DFT results

Mg2TeS (space group Pnma) / HSE06 / calculated least direct gap: 2.61 eV
MnPaP2N6 (space group C2/c) / HSE06 / calculated least direct gap: 2.35 eV / calculated band gap with spin-orbit coupling: 2.20 eV
YbAg3Cl6 (space group P-1) / HSE06 / calculated least direct gap: 2.21 eV
zero-dimensional perovskite tetracesium lead hexabromide / r2SCAN0 / calculated least direct gap: 5.70 eV; vs measured: optical gap 3.9 eV (Pb2+ A-band transition energy)
Na5AuO4 (space group C2/m) / HSE06 / calculated least direct gap: 3.46 eV / calculated band gap with spin-orbit coupling: 3.30 eV / calculated least direct gap with spin-orbit coupling: 3.48 eV
calcium fluorovanadate (Ca5V3O12F) (space group P-1) / r²SCAN / calculated least direct gap: 4.29 eV
RaBrCl (space group Pnma) / HSE06 / calculated least direct gap: 5.79 eV / calculated band gap with spin-orbit coupling: 5.61 eV / calculated least direct gap with spin-orbit coupling: 5.61 eV
chalcopyrite BeSnAs2 / HSE06 / calculated least direct gap: 1.54 eV
lithium hexahydridoplatinate(IV) (Li2PtH6) (space group Fm-3m) / HSE06 / calculated least direct gap: 5.64 eV / calculated band gap with spin-orbit coupling: 3.87 eV / calculated least direct gap with spin-orbit coupling: 5.48 eV
K3Ga3As4 (space group Pnna) / HSE06 / calculated least direct gap: 1.78 eV / calculated band gap with spin-orbit coupling: 1.70 eV
SrPa2N4 (space group Cmcm) / HSE06 / calculated least direct gap: 1.84 eV / calculated band gap with spin-orbit coupling: 1.65 eV / calculated least direct gap with spin-orbit coupling: 1.65 eV
Zn3Ga2Se6 (space group R3) / HSE06 / calculated least direct gap: 2.21 eV / calculated band gap with spin-orbit coupling: 2.11 eV / density: 5.02 g/cm³ / energy above competing phases: 22 meV/atom
SrMg5P4 (space group P-3m1) / r²SCAN / calculated least direct gap: 2.40 eV
KCaLaH6 (space group P-6) / HSE06 / calculated least direct gap: 4.35 eV / calculated band gap with spin-orbit coupling: 4.06 eV
CuCoF7 (space group Imma) / r2SCAN+U / calculated least direct gap: 1.19 eV
Sr5Cu2O8 (space group I4/mmm) / HSE06 / calculated least direct gap: 2.03 eV / calculated band gap with spin-orbit coupling: 2.04 eV
NaSr2LaS4 (space group P2/m) / HSE06 / calculated least direct gap: 2.61 eV / calculated band gap with spin-orbit coupling: 2.59 eV
SnCN2 (space group P63/mmc) / HSE06 / calculated least direct gap: 2.20 eV / calculated band gap with spin-orbit coupling: 0.39 eV / calculated least direct gap with spin-orbit coupling: 2.06 eV
Li2OsBr6 (space group P-31m) / r2SCAN+rVV10 / calculated least direct gap: 0.39 eV / calculated band gap with spin-orbit coupling: 0.28 eV
magnesium thioaluminate (MgAl2S4) (space group R-3m) / GW (G0W0 from r2SCAN) / calculated least direct gap: 4.06 eV / quasiparticle weight at valence top: 0.79 / quasiparticle weight at conduction bottom: 0.82; vs measured: MgAl2S4 (Pnma): band gap 4.14 eV (single crystal, 300 K, optical energy gap)
Tl3USn2Se6 (space group C2/m) / HSE06 / calculated least direct gap: 1.44 eV
NaAuSe2 (space group P21/c) / r²SCAN / calculated least direct gap: 1.23 eV
Cu16PtSi7O24 (space group Pm) / B3LYP / calculated least direct gap: 0.87 eV / density: 4.36 g/cm³ / energy above competing phases: 168 meV/atom
Al2Ge2S7 (space group Pmn21) / HSE06 / calculated least direct gap: 3.56 eV